DFT results

## Ba4Y3LuO10 (Cm), -2% biaxial strain in the (010) plane
PET-OMat-S (machine-learned potential) results
volume: 18.5 Å³/atom

## ordered SnS1.5Se0.5, sheet
DFT (r2SCAN) results
ionisation energy: 6.83 eV

## C20H24CuN2O4 (P-1)
r²SCAN+rVV10 results
effective valence band density of states (300 K): 4.8e+20 cm^-3
E(VB) − E(VB−1) in the spin channel of the valence-band maximum: 1.12 eV
energy offset to the valence-band maximum of the other spin channel: 0.92 eV

## RuNaF6 (R-3), -1% (0001) biaxial strain
r²SCANh results
calculated band gap: 3.24 eV

## Ba2Pd4AgGa3 (P-4m2)
DFT (r2SCAN) results
volume: 21.6 Å³/atom

## NpLiRbS3 (Cmcm)
r²SCAN+rVV10 results
m*_DOS (electrons): 10 m0
N_c at 300 K: 8.1e+20 cm^-3
ΔE to next CB (same spin): 0.00 eV
hole effective mass m_p*: 4.8 m0
hole DOS effective mass: 6.1 m0
effective valence band density of states (300 K): 3.8e+20 cm^-3

## ordered Hg0.5Cd0.5Se0.5Te0.5 (Fmm2)
PET-OMat-S (machine-learned potential) results
Hill-averaged shear modulus G_H: 13.88 GPa
Hill-averaged Young's modulus: 37.05 GPa
highest zone-center phonon frequency of the computed cell: 164.2 cm-1
energy relative to the P-4m2 ordering: -0.396 meV atom⁻¹
VRH Poisson's ratio: 0.335
longitudinal acoustic velocity (polycrystalline average): 2.942 km/s

## PuAgKCl5 (C2/c)
r²SCAN+U results
absolute local spin moment on Pu including SOC: 4.56 μ_B
net spin moment with SOC: 4.86 μB per formula unit

## MnBaKO4 (Pnma)
r²SCAN+U shifted to the HSE06 gap results
energy at which direct absorption first reaches 1 per micrometre: 3.59 eV
calculated E_onset − E_g: 0.09 eV
energy at which direct absorption first reaches 10 per micrometre: 3.81 eV
direct-transition absorption coefficient α(589 nm): 0.00 per μm
ideal solar cell efficiency for a 0.5 μm thick absorber with direct absorption only: 0.9 %

## PaAu2Sn (Fm-3m), (110) surface
DFT (PBEsol) results
WF: 4.30 eV

## DyRbS2 (R-3m), S vacancy
r²SCAN+rVV10 with HSE06 band edges results
remark: further charges may be stable
no-phonon line energy for hole trapping by the defect in charge state +1: 1.77 eV
reorganisation energy λ for hole capture by a centre of charge +1: 0.70 eV
average phonon energy ⟨ħω⟩ for hole trapping at a defect of charge +1: 21 meV
lower limit of the Huang-Rhys parameter for hole capture at q = +1: 33.0
classical barrier height E_b for nonradiative h⁺ capture at q = +1: 0.41 eV
emission peak energy for radiative hole capture in charge state +1: 1.07 eV

## Sn5CaCl12 (C2/m)
r²SCAN+rVV10 results
EFG tensor eigenvalue V_zz for Ca: 1.61 ×10²¹ V/m²
EFG asymmetry parameter η at the Ca site: 0.01
abs(C_Q) for Ca: 1.59 MHz
position of the highest-frequency peak in the calcium NQR spectrum: 0.341 MHz

## Bi3SbTe6 (R-3m)
r²SCAN+rVV10 results
α_a (300 K): 12.9 10⁻⁶/K
axial thermal expansivity (1/b)(db/dT) at 300 K: 12.9 10⁻⁶/K
linear thermal expansion coefficient along the c axis at 300 K: 16.3 10⁻⁶/K

## Sn3LiI8 (R-3m)
r²SCAN+rVV10 results
EFG tensor eigenvalue V_zz for Li: -0.01 ×10²¹ V/m²
EFG tensor eigenvalue V_zz for Sn: 3.92 ×10²¹ V/m²
EFG asymmetry parameter η at the Sn site: 0.11

## Pd (Fm-3m), -1.6% uniaxial strain along [111]
rSCAN results
volume: 14.9 Å³/atom
measured: unstrained Pd (Fm-3m): volume 14.71 Å³/atom (diffraction)

## orthorhombic praseodymium orthochromite
r²SCAN+U shifted to the HSE06 gap results
long-wavelength refractive index: 2.15
high-frequency relative permittivity: 4.63
optical constant n at 589 nm: 2.20
double refraction at long wavelengths: 0.026
Δn(589 nm): 0.027
Abbe number: 36

## ZrCu2Cs2Te4 (C222)
DFT (PBEsol) results
CBM effective mass: 0.54 m0

## AuNb4 (Fmmm), [001] axis strained uniaxially by -1.2%
PET-OMAD-S (machine-learned potential) results
volume: 17.3 Å³/atom

## AuPdBa2 (Fm-3m)
DFT (r2SCAN) results
bare conduction-electron plasma energy E_p: 4.52 eV
lowest plasmon energy: 1.16 eV
interband transition threshold: 1.15 eV
photon-energy span of the clear window above the plasmon: 0.00 eV
solar absorptance α_s (opaque): 51 %
luminous transmittance T_lum for a 10 nm thin film: 26 %

## copper(II) ferrite (CuFe2O4) (P4_122)
r²SCAN+U results
minimum iron–oxygen bond distance d_min: 1.86 Å
minimum copper–oxygen bond distance d_min: 1.98 Å

## B8 beryllium selenide
DFT (r2SCAN) results
m*_DOS (electrons): 0.62 m0
N_c at 300 K: 1.2e+19 cm^-3
hole effective mass m_p*: 0.43 m0
hole DOS effective mass: 1.0 m0
effective valence band density of states (300 K): 2.7e+19 cm^-3
valence-band separation E_v1 − E_v2: 0.30 eV

## GaNiTlO4 (Imma)
r²SCAN+U results
E_f: -1.36 eV per atom

## RhYGe2 (R-3m)
DFT (r2SCAN) results
ε_2^inter(3 eV): 9.7
ε_2^inter(5 eV): 11

## Am2O6S (C2/c)
DFT (r2SCAN) results
density of states at the Fermi energy: 0.12 per eV per atom